Computed values

Formula	Symmetry	System	Theory	Remark	Result	experiment
CaZn2As2	P-3m1	with the lattice vectors of CaCd2As2	LDA	-	wavenumber of the lowest-lying optical phonon at the Brillouin zone centre (negative if imaginary) 57.20 cm-1	-
film of La2O2S(0001) on HfS2(0001)	-	-	r2SCAN+rVV10	-	ideal work of separation (W_sep) 0.36 J m⁻²; shortest interatomic distance across the interface 3.08 Å; dipole potential step across the interface -0.27 eV	-
LaAl3Ge3	R-3	-	r²SCAN	-	Re εr at 633 nm wavelength 16; imaginary part of the relative permittivity at 633 nm 15	-
In2Ga2Se3Te	-	neutral vacant selenium site (site 2 of 3) in a sheet, simulation box of 32 atoms	HSE06	doubtful	electron affinity 4.35 eV	-
strontium manganite (SrMnO3)	C2/c	-	HSE06	-	calculated energy band gap 3.97 eV	SrMnO3 (4H hexagonal perovskite, P63/mmc): band gap 2.5 eV (film, UV-Vis transmission)
bixbyite indium oxide	Ia-3	pair made of germanium replacing indium and hafnium replacing indium	HSE06	-	net magnetic moment of the defect with charge +2 0 μB	-
Te2Se	P63mc	I on Se's site	r2SCAN+rVV10 with HSE06 band edges	-	ε(0/1+) − Ev 0.80 eV; Ec − ε(0/1+) 0.00 eV	-
Ag6SeSF2	P1	conduction electrons	r2SCAN with spin–orbit coupling	The undoped crystal's own electrons and holes change the coefficient by 10 μV/K or more up to 10¹⁸ per cm³ at 900 K, and the second set's often at heavier doping and lower temperature too. Those values hang on the gap, and on giving electrons and holes the same relaxation time. r2SCAN usually makes a gap too narrow. HSE06 gives these bands a gap of 1.28 eV	Seebeck coefficient at 300 K and a carrier concentration of 1e+18 cm⁻³ -388 μV K⁻¹; Seebeck coefficient at 300 K and a carrier concentration of 1e+19 cm⁻³ -199 μV K⁻¹; Seebeck coefficient at 300 K and a carrier concentration of 1e+20 cm⁻³ -64 μV K⁻¹	-
AcCrO3	Pm-3m	-	r2SCAN+U shifted to the HSE06 gap	-	direct absorption onset at α = 10 μm⁻¹ 5.43 eV; optical absorption coefficient for vertical transitions at a wavelength of 589 nm 0.00 per μm; ideal PCE at 0.5 μm absorber thickness (direct transitions only) 0.0 %	-
YSi3	I4/mmm	-	optB86b-vdW	-	average DOS within approximately ±0.4 eV of the Fermi level 0.366 states/eV per atom	-
Ba2MgZn4Al3	P-4m2	-	r²SCAN	-	cell volume per atom 23.3 A^3/atom	-
Ni2Cu3	R-3m	-	r2SCAN with spin–orbit coupling	-	magnetic anisotropy energy density -0.84 MJ/m³; magnetic anisotropy energy (MAE) -0.14 meV per magnetic atom	-
AlSb1−xPx (x = 0.891)	F-43m	random mixed crystal	r2SCAN+rVV10	-	ΔEf -0.65 eV atom⁻¹	-
Ag5(PO4)Se	P4/nmm	-	r²SCAN	-	bulk modulus K 70 GPa	-
MgTixGe1−xO3 (x = 0.875)	R-3	random mixed crystal	r²SCAN	-	average Ti–O nearest-neighbor distance 1.98 Å; average Ge–O nearest-neighbor distance 1.92 Å	-
Pnma TiSi(110) on R-3 CaPdF6(01-12)	-	-	r2SCAN+rVV10 with HSE06 band edges	this method failed a lab check: a barrier's change between two metals on one substrate	Schottky barrier height for electrons 1.10 eV; Schottky barrier height for holes 3.34 eV	-